r2SCAN meta-GGA gives ordered Hf₀.₈₇₅Zr₀.₁₂₅O₂ (P1) an average total dielectric constant (electronic + ionic) of 21.5, a mean polar phonon frequency of 77 meV and an average phonon energy of 46 meV.
r2SCAN meta-GGA predicts that Cu3N (Pm-3m) has an average total dielectric constant (electronic + ionic) of 12.9, a mean polar phonon frequency of 84 meV and an average phonon energy of 33 meV.
r2SCAN meta-GGA gives O₁₂Sc₆W (R3̄) an average total dielectric constant (electronic + ionic) of 27.2, a mean polar phonon frequency of 79 meV and an average phonon energy of 47 meV.
r2SCAN meta-GGA predicts that GeS₂ (I4̄2d) has an average total dielectric constant (electronic + ionic) of 8.1, a mean polar phonon frequency of 35 meV and an average phonon energy of 29 meV.
r2SCAN meta-GGA gives CaO₄Y₂ (Fd3̄m) an average total dielectric constant (electronic + ionic) of 12.8, a mean polar phonon frequency of 70 meV and an average phonon energy of 38 meV.
r2SCAN meta-GGA predicts that BeCdP₄Sn₂ (I4̄) has an average total dielectric constant (electronic + ionic) of 12.7, a mean polar phonon frequency of 40 meV and an average phonon energy of 31 meV.
In experiments on Hf0.5Zr0.5O2 (ferroelectric orthorhombic, Pca21), the static permittivity is 40 (film, 10 nm, C-V measurement). r2SCAN meta-GGA gives ordered Hf₀.₅Zr₀.₅O₂ (P2₁) an average total dielectric constant (electronic + ionic) of 23.0, a mean polar phonon frequency of 77 meV and an average phonon energy of 46 meV.